Values from experiment

Cd3Au (P63cm, 24 atoms per cell, diffraction) was studied experimentally, and its unit cell volume equals 489.2 Å³.
MnSe (α, cF8, Fm-3m, 8 atoms per cell) was studied experimentally, and its unit cell volume equals 161.9 Å³.
As measured, CeCuSe2 (P21/c, 16 atoms per cell, diffraction) is found to have a unit cell volume of 361.9 Å³.
VS (NiAs type, P63/mmc, Z = 2) was studied experimentally, and its unit cell volume equals 55.89 Å³.
As measured, Cu2O (cuprite, Pn-3m, Z = 2) is found to have a unit cell volume of 78.4 Å³.
As measured, TaAs (body-centred tetragonal NbAs type, I41md, 8 atoms per cell, literature crystal structure determination) is found to have a unit cell volume of 137.3 Å³.
Al (Fm-3m, 4 atoms per cell, diffraction) was studied experimentally, and its unit cell volume equals 66.41 Å³.
SiO2 (Fmmm, 216 atoms per cell, diffraction) was studied experimentally, and its unit cell volume equals 4282 Å³.
As measured, Cu3Sb (D0_3, Fm-3m, Z = 4, high-temperature phase, above 400 C) is found to have a unit cell volume of 216 Å³.
KMnP (P4/nmm, 6 atoms per cell, diffraction) was studied experimentally, and its unit cell volume equals 136.6 Å³.
CuCr2Se4 (spinel, Fd-3m, 56 atoms per cell, X-ray diffraction) was studied experimentally, and its unit cell volume equals 1105 Å³.
As measured, AuSn (hP4, P63/mmc, Z = 2) is found to have a unit cell volume of 89.34 Å³.
NbSe3 (P21/m, Z = 6, diffraction) was studied experimentally, and its unit cell volume equals 513.3 Å³.
Ge2Fe (C16 type, I4/mcm, 12 atoms per cell) was studied experimentally, and its unit cell volume equals 174.7 Å³.
As measured, EuH4S2NO8 (P21/c, Z = 4, 296 K, diffraction) is found to have a unit cell volume of 672.7 Å³.
As measured, C10H8F3N2V (I222, 48 atoms per cell, 150 K, diffraction) is found to have a unit cell volume of 462.5 Å³.
As measured, YbPtGe2 (YIrGe2 type, orthorhombic, Immm, 32 atoms per cell, powder, Immm setting) is found to have a unit cell volume of 611.7 Å³.
AuSn (NiAs type, P63/mmc, 4 atoms per cell, composition may deviate from nominal) was studied experimentally, and its unit cell volume equals 88.48 Å³.
BaNaBi (P-62m, Z = 3, diffraction) was studied experimentally, and its unit cell volume equals 325.4 Å³.
As measured, PbS (cubic, Fm-3m, Z = 4) is found to have a unit cell volume of 208.7 Å³.
As measured, LaIr5 (P6/mmm, Z = 1, diffraction) is found to have a unit cell volume of 106.1 Å³.
As measured, Sm (α, R-3m, hexagonal axes, 9 atoms per cell, 298 K) is found to have a unit cell volume of 298.9 Å³.
As measured, YAsS (Pnma, Z = 4, high-resolution synchrotron powder X-ray diffraction) is found to have a unit cell volume of 246.9 Å³.
As measured, MnF2 (rutile, P42/mnm, Z = 2) is found to have a unit cell volume of 78.21 Å³.
BiAuBr6 (P-1, Z = 4, diffraction) was studied experimentally, and its unit cell volume equals 1002 Å³.
NaTmS2 (R-3m, hexagonal axes, 12 atoms per cell, 293 K, diffraction) was studied experimentally, and its unit cell volume equals 262.5 Å³.
As measured, ZrNi2Sn (Fm-3m, 16 atoms per cell, diffraction) is found to have a unit cell volume of 247.2 Å³.
As measured, Mg2La (Cu2Mg type, Fd-3m, Z = 8) is found to have a unit cell volume of 678.5 Å³.
As measured, Ba2Mn2Sb2O (P63/mmc, Z = 2, 295 K, powder X-ray diffraction) is found to have a unit cell volume of 381.9 Å³.
As measured, NbO2 (tetragonal, distorted rutile superstructure, I41/a, Z = 32, X-ray diffraction) is found to have a unit cell volume of 1125 Å³.
NaSO2 (P2/c, 16 atoms per cell, diffraction) was studied experimentally, and its unit cell volume equals 240.7 Å³.
SiP2O7 (K6_1 type, Pa-3, Z = 4) was studied experimentally, and its unit cell volume equals 418.5 Å³.